crystal; symmetry; system; method; remark; result; experiment
Hf3Ba4O10; I4/mmm, tetragonal; -; DFT-r2SCAN; -; "K/G 1.75; longitudinal wave velocity 5.66 km s⁻¹; shear-wave speed c_s 3.23 km s⁻¹; v_m 3.59 km s⁻¹; Debye temp. 428 K; κ_min 1.1 W m⁻¹ K⁻¹"; -
PuCa2Na3O6; C2/m, monoclinic; -; DFT-r2SCAN; -; "nearest-neighbour Pu–O distance 2.14 Å; nearest-neighbour Ca–O distance 2.35 Å; nearest-neighbour Na–O distance 2.44 Å"; -
calcium orthogermanate (101)/HgCdTe2(001) [zincblende (100)]; -; -; r²SCAN+rVV10; -; "work of separation W_sep 0.608 J/m2; shortest interatomic distance across the interface 2.22 Å; interfacial dipole shift -1.10 eV"; -
C2/m Ni3Sn4(20-1) on Cmce LaOS(111); -; -; r²SCAN+rVV10 with HSE06 band edges; this method failed a lab check: a barrier's change between two metals on one substrate; "Schottky barrier height for electrons 1.70 eV; Schottky barrier height for holes 0.81 eV"; -
GaMoTa2; P4/mmm, tetragonal; -; DFT-r2SCAN; -; total DOS at the Fermi energy calculated with SOC 0.63 per eV per atom; -
CdZn7S6Se2; P1; neutral Zn vacancy (site 5 of 7), 32-atom cell, from the pure elements; SevenNet-0 (machine-learned potential); -; E_f 2.51 eV; -
SnAg2SeS2; Cmc2_1, orthorhombic; H(i) defect; DFT-HSE06; -; "E(0/+1) - E_VBM 1.03 eV; E_CBM - E(0/+1) 0.01 eV"; -
CoSbS3; Pnma, orthorhombic; S(i) defect, in the growth that favours it most; r²SCAN with HSE06 band edges; further charges may be stable; formation energy with the Fermi level at midgap 1.75 eV; -
SnSrSe3; Pnma, orthorhombic; -; r²SCAN+rVV10; -; electron band mass 0.50 mₑ; -
Sn2InLa2; P4/mbm, tetragonal; -; DFT-r2SCAN; -; "abs(C_Q) for In 132 MHz; highest NQR transition frequency for In 22.0 MHz; V_zz(Sn) -19.1 ×10²¹ V/m²; electric field gradient asymmetry η at the tin nucleus 0.08"; -
Ga2Ti2La; I4/mmm, tetragonal; on the lattice of LaSc2Ga2; DFT-PBEsol; -; net magnetization 0.36 Bohr magnetons per atom; -
PbSe3; P-421m; -; DFT-r2SCAN; -; mean atomic volume 26.1 Å3/atom; -
ScCu2O4; I4_1/a, tetragonal; -; DFT-r2SCAN; -; "m_e* (DOS) 2.2 mₑ; effective density of states for electrons at room temperature 8.4e+19 cm⁻³; splitting between the lowest CB and the next like-spin CB 0.04 eV; effective mass (holes) 7.7 mₑ; valence band DOS mass 7.2 mₑ; N_v at room temperature 4.8e+20 cm⁻³"; -
CdCoFe; P6_3/mmc, hexagonal; -; TM; -; "D(E) averaged from about 0.2 eV below to about 0.2 eV above E_F 1.024 states/eV per atom; spin polarisation in the vicinity of the Fermi level -59.96 %; maximum spin magnetic moment on a single atom 2.826 Bohr magnetons"; -
MnZnF4; C2/c, monoclinic; -; r²SCAN+U; -; "avg. Bader charge (Zn) 1.52 e; avg. Bader charge (Mn) 1.68 e; avg. Bader charge (F) -0.80 e"; -
Au5Cr; Cmmm, orthorhombic; -; DFT-r2SCAN; -; bulk elastic modulus 144 GPa; -
Sr2Nb2O7 (strontium pyroniobate); P-1, triclinic; -; DFT-r2SCAN; without LO-TO splitting; highest-frequency Γ mode without LO–TO splitting 848 cm-1; Sr2Nb2O7 (Cmc21): highest zone-centre phonon = 864.9 cm⁻¹ (300 K, Raman scattering)
Rb2SOF4; Cmcm, orthorhombic; -; r²SCAN with spin–orbit coupling; -; "VB spin splitting 0.00 meV; spin-splitting coefficient α_VB 0.00 eV Å; spin-orbit-induced spin splitting in the conduction band 0.00 meV; spin-splitting coefficient α_CB 0.00 eV Å"; -
cooperite (platinum(II) sulfide); -; -1.5% uniaxial strain along [100]; CHGNet 0.3.0 (machine-learned potential); -; minimum optical phonon frequency ω_min at the Γ point (imaginary modes negative) -139.3 cm-1; -
ZnCa; Pnma, orthorhombic; -; AM05; -; D(E) averaged from about 0.2 eV below to about 0.2 eV above E_F 0.768 states/eV per atom; -
Ir3RhLa2Ge4; P-4m2, tetragonal; -; DFT-r2SCAN; -; "shear modulus G 55.0 GPa; Young's modulus 148 GPa; Poisson's ratio σ 0.34; ρ 11.1 g cm⁻³; K 157 GPa; universal elastic anisotropy (A_U) 0.10"; -
SrSnO3 (strontium stannate); Cmcm, orthorhombic; Sr(i) defect; r²SCAN with HSE06 band edges; further charges may be stable; "E(0/+2) - E_VBM 3.60 eV; E_CBM - E(0/+2) 0.53 eV"; -
TmIn3(100)/niobium phosphide (001); -; -; r²SCAN+rVV10; -; shortest interatomic distance across the interface 2.89 Å; -
VLiHP2O7; P-1, triclinic; -; r²SCAN+U; -; mean V spin magnetic moment including the spin polarization it induces 3 Bohr magnetons; -